| compound | space group | system | measured | functional | remark | result |
|---|---|---|---|---|---|---|
| magnesite (magnesium carbonate) | R-3c | - | volume = 9.30 Å³/atom (diffraction) | MS2 | - | atomic volume 9.2 A^3/atom |
| Na5CoH8 | Cmmm | - | - | HSE | - | computed smallest valence-to-conduction band separation at the same k-point 4.25 eV; computed E_gap with SO coupling 3.98 eV |
| Ca3SbP | Pm-3m | - | - | DD-RSH-CAM with spin-orbit coupling | - | computed bandgap 1.14 eV |
| AlTcN2 | C2 | - | - | r²SCAN | - | total magnetic moment per atom 0.00 Bohr magnetons per atom |
| C3H8ClNO4 | P21/c | P = 2 GPa | C3H8ClNO4 (P21/c) at ambient pressure: volume = 9.71 Å³/atom (293 K, diffraction) | r2SCAN+D3(BJ) | - | atomic volume 8.2 A^3/atom |
| KAg2Br4 | C2/c | - | - | HSE | - | computed smallest valence-to-conduction band separation at the same k-point 0.63 eV |
| KMgBr2Cl | P21/m | - | - | r2SCAN+rVV10 | - | energy above the ground-state hull 48 meV per atom; E_coh per atom 3.34 eV per atom; ρ 3.06 g/cm3 |
| BaLaGaO4 | P21/m | - | - | r²SCAN | - | energy spacing of the two uppermost valence bands 0.19 eV |
| Ba2LaSbO6 | R-3 | p-type conduction | - | r2SCAN with spin–orbit coupling | - | thermopower at 900 K for a doping level of 1e+18 cm⁻³ 884 μV K⁻¹; thermopower at 900 K for a doping level of 1e+19 cm⁻³ 686 μV K⁻¹; thermopower at 900 K for a doping level of 1e+20 cm⁻³ 487 μV K⁻¹; thermopower at 900 K for a doping level of 1e+21 cm⁻³ 290 μV K⁻¹ |
| La2SnO5 | Pbam | p-type conduction | - | HSE06 with spin–orbit coupling | - | highest power factor normalised by the relaxation time at 300 K 11 ×10¹⁰ W/(m K² s); highest power factor normalised by the relaxation time at 600 K 21 ×10¹⁰ W/(m K² s); highest power factor normalised by the relaxation time at 900 K 25 ×10¹⁰ W/(m K² s) |
| AcTaON2 | P1 | - | - | r²SCAN | - | energy above the ground-state hull 0.0 meV per atom; E_coh per atom 7.02 eV per atom; ρ 10.79 g/cm3; ΔEf with SOC -2.230 eV per atom |
| Mn5Co6Si | Immm | - | - | r²SCAN | metallic, and in good metals electrons carry most of the heat | B/G 1.67; longitudinal sound velocity 6.92 km s⁻¹; transverse sound velocity 3.99 km s⁻¹; mean acoustic wave velocity 4.43 km s⁻¹; TD 589 K; theoretical minimum κL 1.7 W/mK |
| TaNb2Se4S2 | Cm | - | - | HSE | - | computed smallest valence-to-conduction band separation at the same k-point 0.39 eV |
| Cs4Mn3Cl10 | I4/mmm | calculated at 300 K | - | r2SCAN+U+rVV10 | - | median speed of heat-carrying phonons along the lowest-κ direction 1.1 km s⁻¹; median lifetime of heat-carrying phonons along the direction of lowest thermal conductivity 17 ps |
| monoclinic tungsten diphosphide | - | +3% biaxial strain parallel to (100) | - | r²SCAN | - | minimum optical phonon frequency ω_min at the Γ point (imaginary modes negative) 118.4 cm-1 |
| Cu7ZnAl4 | P-1 | - | - | r²SCAN | - | 44 component of the elastic stiffness tensor in Voigt notation 81.7 GPa; 55 component of the elastic stiffness tensor in Voigt notation 74.5 GPa; 66 component of the elastic stiffness tensor in Voigt notation 29.8 GPa; 14 component of the elastic stiffness tensor in Voigt notation -1.1 GPa; 15 component of the elastic stiffness tensor in Voigt notation 3.9 GPa; 16 component of the elastic stiffness tensor in Voigt notation -4.0 GPa |
| majindeite (Mg2Mo3O8) | - | (10-10) slab, terminated by 2 O, with Mg2O2 beneath | - | r2SCAN+U | - | energy of occupied surface states above the valence band maximum 1.48 eV; depth of empty surface states below the conduction band minimum 0.25 eV; average surface stress (fxx + fyy)/2 (positive in tension) -1.7 N/m |
| Li4PtHfO6 | C2 | - | - | r²SCAN | - | atomic volume 9.6 A^3/atom |
| ZnxCd1−xTe (x = 0.9) | P63mc | disordered solid solution | - | HSE | - | computed E_gap with SO coupling 1.97 eV; computed bowing parameter b of the energy gap 0.38 eV |
| Gd7LuO12 | I212121 | calculated at 300 K | - | r²SCAN | - | lattice thermal conductivity along the a axis within a single 100 nm grain 4.7 W/mK; b-axis lattice thermal conductivity of a single 100 nm grain 4.8 W/mK; c-axis lattice thermal conductivity of a single 100 nm grain 4.6 W/mK |
| Zn2Ge2AsP3 | C2 | - | - | r²SCAN | - | effective e33 along the optimum direction 0.12 C/m²; longitudinal piezoelectric d constant maximised over direction 0.8 pC/N; maximum shear piezoelectric coefficient d 1.7 pC/N; magnitude of the hydrostatic piezoelectric coefficient dh 0.4 pC/N; longitudinal g_max 7.3 mV m/N; largest electromechanical coupling k_t² 0.1 % |
| ZrAuAg2 | I-4m2 | - | - | EAM (force field) | doubtful: it relaxed to a cell whose proportions differ from the given one's by over 8% | bulk elastic modulus 117 GPa |
| BaZnAsF | P4/nmm | (114) surface | - | r²SCAN | - | γ_surf 0.64 J/m² |
| Hf3Rh2Pd2 | C2/m | - | - | r²SCAN | - | resistivity–mean free path product along the worst axis 24.1 ×10⁻¹⁶ Ω m² |
| CaGa3CmO7 | P21 | - | - | r²SCAN | - | average Bader charge of Ca 1.65 e; average Bader charge of Ga 1.89 e; ⟨q_Bader⟩(Cm) 2.20 e; average Bader charge of O -1.36 e |
| CoGaGe2 | Cmcm | - | - | r²SCAN | - | atomic volume 14.9 A^3/atom |
| SrP5 | Pnma | - | - | r²SCAN | - | interband ε2 at 0.5 eV 5.2; interband ε2 at 0.75 eV 4.7; interband ε2 at 1 eV 11; interband ε2 at 1.25 eV 9.5; interband ε2 at 1.5 eV 8.4; interband ε2 at 2 eV 10 |
| La5Au | Cm | - | - | r²SCAN | - | Fermi-level DOS projected onto La 5d orbitals (per eV per La atom) 0.99; Fermi-level DOS projected onto La 4f orbitals (per eV per La atom) 0.11; Fermi-level DOS projected onto Au 5d orbitals (per eV per Au atom) 0.088 |
| orthorhombic Pd3Te2 (010)/chalcopyrite CaGeN2 (001) | - | - | - | r2SCAN+rVV10 with HSE06 band edges | this method failed a lab check: a barrier's change between two metals on one substrate | Schottky barrier to the conduction band 2.73 eV; Schottky barrier to the valence band 1.28 eV |
| LaCoNiP2 | I-4m2 | -1% biaxial strain in the (001) plane | - | HSE | - | D(E) averaged from about 0.2 eV below to about 0.2 eV above EF 0.336 states/eV per atom; spin polarization near EF -5.18 %; maximum site-projected spin moment 1.724 Bohr magnetons; E(ε) − E(0) 1.962 meV per atom; average in-plane stress (tensile positive) -1.693 GPa |
| Pt6GaSn | P4/mmm | - | - | r²SCAN | - | intraband plasma frequency 2.71 eV; root mean square (RMS) electron velocity on the Fermi surface 3.01 ×10⁵ m/s; ρλ 21.8 ×10⁻¹⁶ Ω m²; lowest plasma frequency ωp 2.63 eV; ωp,max 2.74 eV; electrical resistivity times electron mean free path (ρ·λ) for transport along the best axis 21.2 ×10⁻¹⁶ Ω m² |
| YCu2Si2 | I4/mmm | - | - | r²SCAN | - | computed bandgap 0.00 eV |